DFT results

O3Rh2(II), substitutional Cl on the O site, site 8d at 0.15 0.11 0.39 / r²SCAN with HSE06 band edges (remark: further charges may be stable) / (+1/0) thermodynamic transition level above the valence band edge 2.48 eV / (+1/0) thermodynamic transition level below the conduction band edge 0.06 eV
NaCl-type BiNp / r²SCAN+rVV10 / D(EF) with spin-orbit interaction 0.16 per eV per atom
ScNbO4 (space group C2/m), at 300 K / r2SCAN / median heat-carrier MFP 41 nm / median vg (heat carriers) 3.5 km s⁻¹ / median lifetime of the phonons responsible for heat conduction 8.5 ps
niobium zirconium carbide NbZr2C (space group Cmcm) / r2SCAN / wavenumber of the lowest-lying optical phonon at the Brillouin zone centre (negative if imaginary) 68.61 cm-1
Fe3Co (space group R-3m) / r2SCAN / formation energy from the elements -0.1 eV per atom
Y6NiRu5 intermetallic (space group Cmmm) / r2SCAN / density of states at the Fermi energy 0.55 per eV per atom
cesium silver uranium sulfide CsAgUS3 (space group Cmcm) / r²SCAN+rVV10 / mean atomic volume 27 Å3/atom; vs observed: volume = 27.21 Å³/atom (153 K, diffraction)
lutetium iron cobalt carbide Lu3FeCo2C3 (space group P-4m2) / r2SCAN / density 9.38 g/cm^3 / E_compound − E_competing phases 42 meV per atom / E_coh 5.91 eV per atom / N(EF) 0.38 per eV per atom
ordered BaGe0.5Si0.5 (space group P21/m) / r2SCAN / Drude plasma energy ħΩ_p 1.68 eV / Fermi velocity vF (rms) 3.79 ×10⁵ m/s / λ × ρ0 76.6 ×10⁻¹⁶ Ω m² / minimum plasma frequency 0.99 eV / maximum plasma energy ħω_p 2.36 eV / electrical resistivity times electron mean free path (ρ·λ) for transport along the best axis 44.3 ×10⁻¹⁶ Ω m²
Mg2SSe (space group P3m1) / HSE06 / high-frequency relative permittivity 4.00 / refractive index (RI) 2.00 / linear birefringence 0.020 / normal-incidence reflectance below the band gap 0.111 / αel 11.7 Å³ per formula unit
VRh6Ga intermetallic (space group P4/mmm) / r2SCAN / L* 89 / CIELAB a* (+ red, − green) 0.00 / CIELAB b* 1 / C* 1
Ca4AuBi intermetallic (space group P21/m) / r2SCAN / mean atomic volume 31 Å3/atom
P-3m1 MgBr2(0001) on Pnma Ca3SiO(110) / r²SCAN+rVV10 with HSE06 band edges / valence band lineup (MgBr2 measured from Ca3SiO) -5.75 eV / conduction band lineup (MgBr2 measured from Ca3SiO) -0.849 eV
GeN4SnZn2 (space group Pmn21), at 300 K / r2SCAN / κL along a in a single 100 nm grain 14 W/m-K / intragrain lattice thermal conductivity along b for a grain size of 100 nm 11 W/m-K / lattice contribution to the thermal conductivity along c within one grain of size 100 nm 14 W/m-K
copper rhodium tin sulfide CuRhSnS4 (space group Imma), (011) facet, top layer Sn, then Cu, from the bulk band edges / HSE06 / VBM depth below vacuum 4.9 eV
bilayer with LaOCl on top of SnS2 / r²SCAN+rVV10 with HSE06 band edges / conduction band lineup (LaOCl measured from SnS2) 2.78 eV
C12H22O4Pb (space group P-1) / r²SCAN shifted to the HSE06 gap+SOC / refractive index at 589 nm for light polarized at 34° to a 1.66 / n(589 nm) at 38° from the b axis 1.67 / 589 nm refractive index for polarization 43° off the c-axis 1.70
strontium arsenide Sr3As2 (space group P-3m1) / PBEsol / bulk modulus 36 GPa
body-centered cubic W(111)/tetragonal AlGaAs2(100) [zincblende (110)] interface, fit 4 / r²SCAN+rVV10 / shortest film–substrate distance 2.53 Å / interface dipole potential step ΔV -0.173 eV
B5BrCa2O9 (space group Pnn2) / r²SCAN shifted to the HSE06 gap / real part of the refractive index for E ∥ a at 589 nm 1.66 / refractive index at 589 nm for light polarized along b 1.66 / nc(589 nm) 1.67
B7Co3IO13 (space group R3c) / r²SCAN+U / distance between the nearest boron and oxygen atoms 1.37 Å / distance between the nearest cobalt and oxygen atoms 2.03 Å / distance between the nearest cobalt and iodine atoms 2.81 Å
magnesium antimonide Mg3Sb2 (space group R-3c) / r²SCAN+rVV10 / electron effective mass 0.38 m_0
NbNi2Al5 intermetallic (space group I4/mmm) / r2SCAN / density 5.19 g/cm^3 / E_compound − E_competing phases 28 meV per atom / E_coh 4.77 eV per atom / N(EF) 0.28 per eV per atom
wolframite NiO4W / r²SCAN+U / pressure coefficient dω/dp of the highest optical phonon 3.5 cm-1/GPa / mode Grüneisen parameter of the highest-frequency phonon 0.69 / minimum of −∂ln ωi/∂ln V over modes with ωi ≥ 50 cm-1 -0.37 / bulk modulus B 173 GPa; vs observed: bulk modulus = 137 GPa (monoclinic wolframite, powder, high-pressure synchrotron XRD)
GaCrF4 (space group C2/c) / r²SCAN+U / K/μ 1.40 / longitudinal sound velocity vL 4.34 km s⁻¹ / shear-wave speed cs 2.63 km s⁻¹ / mean sound velocity vm 2.91 km s⁻¹ / Debye temperature (ΘD) 364 K / minimum lattice thermal conductivity 0.95 W/m-K
Zr2Co3CuAl2 intermetallic (space group P3m1) / r2SCAN / mean atomic volume 15 Å3/atom
HoAgSn intermetallic (space group P63mc) / r²SCAN+SOC (remark: The undoped crystal's own electrons and holes change the coefficient by 10 μV/K or more up to 10²⁰ per cm³ at 300 K, up to 10²⁰ at 600 K and up to 10²¹ at 900 K, and the second set's often at heavier doping and lower temperature too. Those values, of which some even have their sign reversed, hang on the overlap, and on giving electrons and holes the same relaxation time. r2SCAN can close a real gap. In the DFT code and without spin-orbit coupling, HSE06 gives these bands no gap) / intrinsic a-axis conductivity per unit relaxation time (σa/τ) at T = 300 K 97 ×10¹⁸ per Ω m s / intrinsic a-axis conductivity per unit relaxation time (σa/τ) at T = 600 K 96 ×10¹⁸ per Ω m s / intrinsic a-axis conductivity per unit relaxation time (σa/τ) at T = 900 K 96 ×10¹⁸ per Ω m s / undoped conductivity σ along lattice vector c divided by scattering time τ at 300 K 37 ×10¹⁸ per Ω m s / undoped conductivity σ along lattice vector c divided by scattering time τ at 600 K 38 ×10¹⁸ per Ω m s / undoped conductivity σ along lattice vector c divided by scattering time τ at 900 K 40 ×10¹⁸ per Ω m s
yttrium cobalt rhodium boride YCo2RhB2 (space group Cmmm) / r2SCAN / elastic modulus c11 372 GPa / elastic modulus c12 99.1 GPa / elastic modulus c13 161 GPa / elastic modulus c22 416 GPa / elastic modulus c23 131 GPa / elastic modulus c33 323 GPa
Cl2HfSe2 (space group C2/m) / r²SCAN+rVV10 / formation energy from the elements -1.5 eV per atom
barium gold tin antimonide BaAu2SnSb (space group I-4m2) / r²SCAN+rVV10 / Drude plasma energy ħΩ_p 3.80 eV / Fermi velocity vF (rms) 6.47 ×10⁵ m/s / λ × ρ0 23.8 ×10⁻¹⁶ Ω m² / minimum plasma frequency 3.34 eV / maximum plasma energy ħω_p 4.01 eV / electrical resistivity times electron mean free path (ρ·λ) for transport along the best axis 21.2 ×10⁻¹⁶ Ω m²
cubic CdTe, vacancy-I pair (V_Cd–I_Te) / HSE06 / μ_spin(q = +1) 0 Bohr magnetons / μ_spin(q = -1) 0 Bohr magnetons
tetragonal NbP(001)/cubic ZrC(100) interface / r²SCAN+rVV10 / shortest film–substrate distance 2.14 Å